Simulation summary

DFT (r2SCAN) gives monoclinic MoSc₂O₅ (space group P2₁/c, #14) a ρ_calc of 4.87 g/cm3, an energy above the lowest-energy combination of other phases of 46 meV atom⁻¹, a cohesive energy of the solid of 6.64 eV atom⁻¹ and a N(EF) of 0.05 per eV per atom. r2SCAN+rVV10 predicts that melt-quenched amorphous GeSbSe (atomic ratio Ge:Sb:Se = 26:35:39) (remark: a learned potential made the glass) has a density d of 5.27 g/cm3. DFT (r2SCAN) gives tetragonal GaAg₂Ba₅ (space group I4/mcm, #140) a ρ_calc of 4.98 g/cm3. DFT (r2SCAN) predicts that tetragonal Pd₂NiMg (space group P4/mmm, #123) has a ρ_calc of 8.76 g/cm3, an energy above the lowest-energy combination of other phases of 93 meV atom⁻¹, a cohesive energy of the solid of 3.99 eV atom⁻¹ and a N(EF) of 0.42 per eV per atom. a learned potential gives melt-quenched amorphous AsSbSe (atomic ratio As:Sb:Se = 17:23:60) (remark: the network and its density may be an artifact of the potential) a volumetric mass density of 4.779 g/cm3, an atom density of 32.655 atoms/nm³ and a ⟨CN⟩ of 2.509. DFT (r2SCAN) predicts that tetragonal CuCdMg (space group P4/nmm, #129) has a ρ_calc of 6.387 g/cm3, an average distance from each atom to its closest neighbor of 2.741 Å, a lattice parameter along the a axis of 3.147 Å, a cell length c of 10.52 Å and an average Cd-site bond length (14 nearest neighbors) of 3.198 Å. DFT (r2SCAN) predicts that cubic Y₈CP₆ (space group Fm3̄m, #225) has a ρ_calc of 4.26 g/cm3, an energy above the lowest-energy combination of other phases of 20 meV atom⁻¹, a cohesive energy of the solid of 5.62 eV atom⁻¹ and a N(EF) of 0.26 per eV per atom. DFT (r2SCAN) predicts that monoclinic ZnPdSr₄ (space group C2/c, #15) has a ρ_calc of 3.91 g/cm3. DFT (r2SCAN) predicts that Ti4GaC3Bi (space group R3m) has a ρ_calc of 6.79 g/cm3, a cohesive energy of the solid of 5.91 eV atom⁻¹ and a N(EF) of 0.255 per eV per atom. vdW-DF3-opt2 predicts that orthorhombic InCuBaS₃ (space group Cmcm, #63) has a ρ_calc of 5.22 g/cm3 and an energy above the lowest-energy combination of other phases of 33 meV atom⁻¹. DFT-PBEsol gives tetragonal BiNiPt₆ (space group P4/mmm, #123) a ρ_calc of 19.04 g/cm3, an average distance from each atom to its closest neighbor of 2.719 Å, a lattice parameter along the a axis of 3.946 Å, a cell length c of 8.057 Å and an average Pt-site bond length (12 nearest neighbors) of 2.811 Å. DFT (r2SCAN) predicts that trigonal Ga₂Pd₂CaSr (space group P3̄m1, #164) has a ρ_calc of 5.878 g/cm3, an average distance from each atom to its closest neighbor of 2.774 Å, a lattice parameter along the a axis of 4.397 Å, a cell length c of 8.096 Å and an average Pd-site bond length (3 nearest neighbors) of 2.539 Å. DFT (r2SCAN) gives cubic AlMnRu₂ (space group Fm3̄m, #225) a ρ_calc of 8.98 g/cm3, an energy above the lowest-energy combination of other phases of -40 meV atom⁻¹, a cohesive energy of the solid of 5.34 eV atom⁻¹ and a N(EF) of 0.40 per eV per atom. DFT (r2SCAN) gives trigonal TiHf₂N₃ (space group P3̄m1, #164) a ρ_calc of 11.30 g/cm3, an energy above the lowest-energy combination of other phases of 43 meV atom⁻¹, a cohesive energy of the solid of 7.18 eV atom⁻¹ and a N(EF) of 0.34 per eV per atom. DFT (r2SCAN) predicts that hexagonal Ta₃GdO₆ (space group P6₃22, #182) has a ρ_calc of 10.23 g/cm3, an energy above the lowest-energy combination of other phases of 46 meV atom⁻¹ and a cohesive energy of the solid of 7.43 eV atom⁻¹. DFT (r2SCAN) predicts that tetragonal TaMg (space group P4/nmm, #129) has a ρ_calc of 8.50 g/cm3, an energy above the lowest-energy combination of other phases of 89 meV atom⁻¹, a cohesive energy of the solid of 4.75 eV atom⁻¹ and a N(EF) of 0.56 per eV per atom. r2SCAN+rVV10 predicts that melt-quenched amorphous Si₂₉.₈Al₉.₉O₃₂N₂₈.₃ (remark: a learned potential made the glass) has a density d of 2.83 g/cm3. In the lab, RuScGe (P-62m) shows a = 6.948 Å (Guinier powder X-ray diffraction). DFT (r2SCAN) gives hexagonal RuScGe (space group P6̄2m, #189) a ρ_calc of 7.512 g/cm3, an average distance from each atom to its closest neighbor of 2.596 Å, a lattice parameter along the a axis of 6.951 Å, a cell length c of 3.465 Å and an average Ru-site bond length (12 nearest neighbors) of 2.850 Å. r2SCAN+rVV10 gives melt-quenched amorphous Hf₁₈.₈Ba₁₀.₃Ti₇.₇O₆₃.₂ (remark: a learned potential made the glass) a density d of 6.87 g/cm3. DFT (r2SCAN) predicts that tetragonal Fe₇Mn (space group I4/mmm, #139) has a ρ_calc of 7.62 g/cm3, an energy above the lowest-energy combination of other phases of 60 meV atom⁻¹, a cohesive energy of the solid of 4.42 eV atom⁻¹ and a N(EF) of 0.66 per eV per atom. DFT-PBEsol gives cubic NiYSb (space group F4̄3m, #216) (-3.6% (001) biaxial strain) a ρ_calc of 7.664 g/cm3, an average distance from each atom to its closest neighbor of 2.668 Å, a d_min(Y–first shell) of 2.668 Å, a maximum first-shell Y–neighbour separation r_max of 2.668 Å and a strain perpendicular to the (001) plane of 1.891 %. In experiments on VLuO4 (I41/amd), the density is 6.23 g/cm³ (zircon type). r2SCAN+rVV10 predicts that zircon-type VLuO₄ has a ρ_calc of 6.35 g/cm3, an energy above the lowest-energy combination of other phases of -196 meV atom⁻¹ and a cohesive energy of the solid of 6.78 eV atom⁻¹. r2SCAN+U predicts that orthorhombic ZnCu₃Si₄O₁₂ (space group Pmn2₁, #31) has a ρ_calc of 3.97 g/cm3 and an energy above the lowest-energy combination of other phases of 55 meV atom⁻¹. DFT (r2SCAN) gives tetragonal Ga₄FeLaGe₂ (space group P4/mmm, #123) a ρ_calc of 6.88 g/cm3, an energy above the lowest-energy combination of other phases of 89 meV atom⁻¹, a cohesive energy of the solid of 3.75 eV atom⁻¹ and a N(EF) of 0.31 per eV per atom.